Calculated properties

[r2SCAN] monoclinic RbI2 [C2/m, #12], lattice fixed to that of CsI2 (remark: without LO-TO splitting): highest phonon wavenumber at q = 0 (without LO–TO splitting) = 163 cm^-1
[r2SCAN+rVV10 with HSE06 band edges] MgZnTe2 [I-42d], F on Te's site, in the growth that favours it most: ΔEf(q = +1) with the Fermi energy at the VBM = 0.43 eV, ΔEf(q = -1) with the Fermi energy at the VBM = 3.75 eV, ΔEf(q = -2) with the Fermi energy at the VBM = 6.85 eV, ΔEf(q = -3) with the Fermi energy at the VBM = 9.64 eV
[r2SCAN] cubic scandium nitride (remark: without LO-TO splitting): highest phonon wavenumber at q = 0 (without LO–TO splitting) = 301 cm^-1; vs experiment: ScN (Fm-3m): highest zone-centre phonon 340.7 cm⁻¹ (film, spectroscopic ellipsometry)
[r2SCAN+rVV10] orthorhombic potassium cadmium trichloride (KCdCl3) [Pnma, #62], 300 K: lattice thermal conductivity along the a axis = 0.73 W/mK, κL,b = 1.4 W/mK, lattice thermal conductivity along the c axis = 0.61 W/mK
[r2SCAN] tetragonal SrBa4F10 [I4/m, #87], 300 K: cubic anharmonic force as a percentage of the harmonic force at classical thermal displacements = 23, percent 4-phonon contribution to τ⁻¹ of heat-carrying phonons = 7, coherences' conductivity κC as a percentage of total lattice thermal conductivity = 7
[r2SCAN] tetragonal ZnCo5Mn4 [P4/mmm, #123]: partial DOS of Mn 3d states at EF per eV and Mn atom = 0.69, partial DOS of Co 3d states at EF per eV and Co atom = 0.76, partial DOS of Zn 3d states at EF per eV and Zn atom = 0.033
[r2SCAN] hexagonal BiAg3 [P6_3/mmc, #194]: Fermi-level density of states g(EF) in the presence of SOC = 0.28 per eV per atom
[r2SCAN] PdPt2Zn8 [Immm]: bulk modulus B = 131 GPa
[r2SCAN] cubic Ba2BiTaO6 [Fm-3m]: avg. Bader charge (Ba) = 1.61 e, avg. Bader charge (Bi) = 1.95 e, avg. Bader charge (Ta) = 2.99 e, avg. Bader charge (O) = -1.36 e
[the study of a defect (r2SCAN, against HSE06's band edges, with one trapped carrier's self-interaction removed)] Zn2TiO4 [Imma], F on O's site: defect formation enthalpy at mid-gap EF under the growth conditions most favourable to the defect = -1.00 eV
[r2SCAN] monoclinic Sn2BaO3 [C2, #5]: closest Sn–O contact distance = 2.04 Å, closest Ba–O contact distance = 2.61 Å
[r2SCAN] orthorhombic Al3Cu [Pnma, #62]: average volume per atom = 15.2 A^3/atom
[r2SCAN+rVV10] monoclinic C14H9ClN4O2 [P2_1, #4]: energy above the ground-state hull = 420 meV atom⁻¹, cohesive energy per atom = 5.14 eV per atom, density = 1.58 g/cm³
[HSE06] triclinic Mo6NaCl13 [P-1, #2]: calculated Eg (direct) = 3.58 eV, calculated fundamental gap including spin–orbit effects = 3.55 eV
[r2SCAN] BaSrPt10 [Pmmm]: partial DOS of Ba 5d states at EF per eV and Ba atom = 0.091, partial DOS of Sr 4d states at EF per eV and Sr atom = 0.087, partial DOS of Pt 5d states at EF per eV and Pt atom = 0.53
[r2SCAN] monoclinic Sr2Ba3Si2N6 [C2/c, #15]: r.m.s. amplitude of vibration of silicon parallel to the a axis at 298 K = 0.072 Å, Si rms displacement from equilibrium along b, ⟨u_b²⟩^(1/2), at 298 K = 0.076 Å, root-mean-square displacement of silicon along the c axis at 298 K = 0.069 Å, r.m.s. amplitude of vibration of nitrogen parallel to the a axis at 298 K = 0.097 Å, N rms displacement from equilibrium along b, ⟨u_b²⟩^(1/2), at 298 K = 0.099 Å, root-mean-square displacement of nitrogen along the c axis at 298 K = 0.087 Å
[linear response in r2SCAN] Zr4CuO2 [Cmcm]: EPC constant λ = 0.51
[r2SCAN+rVV10] BaSrMgAs2 [Cmc21]: electron m* (∥ a) = 0.18 m_0, me* along c = 0.71 m_0, effective electron mass in the b direction = 0.93 m_0
[r2SCAN] hexagonal SnAgYb [P-6m2, #187]: mean Yb Bader volume = 17.4 Å^3, mean Ag Bader volume = 24.6 Å^3, mean Sn Bader volume = 29.3 Å^3
[r2SCAN + SOC] tetragonal lanthanum copper oxyselenide (LaCuOSe) [P4/nmm, #129], negative charge carriers (e⁻): absolute Seebeck coefficient S(T = 300 K) at doping level N = 1e+18 cm⁻³ = -468 μV/K, absolute Seebeck coefficient S(T = 300 K) at doping level N = 1e+19 cm⁻³ = -274 μV/K, absolute Seebeck coefficient S(T = 300 K) at doping level N = 1e+20 cm⁻³ = -105 μV/K, absolute Seebeck coefficient S(T = 300 K) at doping level N = 1e+21 cm⁻³ = -27 μV/K
[r2SCAN with HSE06 band edges] cuspidine-type Ga2Pr4O9, O self-interstitial, Δμ at the growth limit of lowest defect ΔHf: ΔEf(q = 0) with the Fermi energy at the VBM = 1.55 eV, ΔEf(q = -1) with the Fermi energy at the VBM = 3.96 eV, ΔEf(q = -2) with the Fermi energy at the VBM = 5.88 eV
[r2SCAN+rVV10] RaHI [P4/nmm]: iodine electric field gradient (Vzz) = 0.88 ×10²¹ V/m², asymmetry parameter η of the I EFG tensor = 0.00, absolute value of the nuclear quadrupole coupling constant of iodine = 14.6 MHz, frequency of the uppermost I NQR line = 4.38 MHz
[r2SCAN] MgMoN2 [P63/mmc]: valence band edge slope dE_v/dT at 300 K with fixed lattice parameters = -0.01 meV/K, shift of the valence band top due to zero-point vibrations in a fixed cell = 18 meV, valence band edge shift at 300 K (fixed lattice) = 16 meV
[r2SCAN] NiCuSn2 [P-3m1]: lattice constant a = 4.024 Å, c lattice constant = 5.051 Å, density = 8.432 g/cm³, mean distance to the closest neighbouring atom = 2.566 Å, mean bond length at the Ni site for 8-fold coordination = 2.586 Å
[r2SCAN+rVV10] triclinic C6H12N6O10Zn [P-1, #2]: energy above the ground-state hull = 422 meV atom⁻¹, cohesive energy per atom = 4.27 eV per atom, density = 2.07 g/cm³
[r2SCAN with HSE06 band edges] YGe on InGaAs2(110) (remark: this method failed its lab check): electron injection barrier = -0.23 eV, hole injection barrier = 0.75 eV
[r2SCAN+rVV10] tetragonal Bi3SnPd4Sr2 [P-4m2, #115]: Bi 6s electron count per atom (filled states) = 1.7, DOS-weighted average of E − EF over occupied Bi 6s states = -11.34 eV, Bi 6p electron count per atom (filled states) = 3.7, DOS-weighted average of E − EF over occupied Bi 6p states = -3.10 eV
[r2SCAN+rVV10] orthorhombic HgNa2SI2 [Cmcm, #63]: average volume per atom = 31.3 A^3/atom
[HSE06 + SOC] trigonal Ca2SrO3 [P-3m1, #164], hole transport: (PF/τ)_max (600 K) = 51 ×10¹⁰ W/(m K² s), (PF/τ)_max (900 K) = 75 ×10¹⁰ W/(m K² s)
[r2SCAN+U and HSE06] tetragonal Co2NiF6 [P4_2/mnm, #136]: total (electronic + ionic) dielectric constant = 5.4
[TM] cubic Cd4Mo [Im-3m, #229]: formation enthalpy = 0.79 eV per atom
[r2SCAN] triclinic NiFe3Zr2 [P1, #1], (100) surface: γ_surf = 2.39 J/m2